Simulation summary

spiroffite (Mn2Te3O8) by r²SCAN+DMFT at 600 K with no U on the anions -> E(α = 5 μm⁻¹) in DMFT (insulator) 2.7 eV, fraction of incident solar energy absorbed by the 200 nm insulating layer in DMFT 17 %, DMFT absorption coefficient at 633 nm 0.0 per μm, 633 nm optical reflectivity within DMFT 15 %, PM-state gap in the DMFT optical-response calculation 2.0 eV
Nb2V4O9 (Pbcn) by r²SCAN+DMFT at 600 K with no U on the anions -> E(α = 5 μm⁻¹) in DMFT (insulator) 1.8 eV, α_sol (200 nm film, DMFT) 47 %, DMFT absorption coefficient at 633 nm 6.5 per μm, 633 nm optical reflectivity within DMFT 21 %, PM-state gap in the DMFT optical-response calculation 1.5 eV
K2V3O8 (P4bm) by r²SCAN+DMFT at 600 K with no U on the anions -> E(α = 5 μm⁻¹) in DMFT (insulator) 1.5 eV, α_sol (200 nm film, DMFT) 38.5 %, DMFT absorption coefficient at 633 nm 5.6 per μm, 633 nm optical reflectivity within DMFT 12 %, PM-state gap in the DMFT optical-response calculation 1.2 eV; vs experiment: optical gap = 0.5 eV (in the basal plane, ab-plane reflectance with Kramers-Kronig analysis)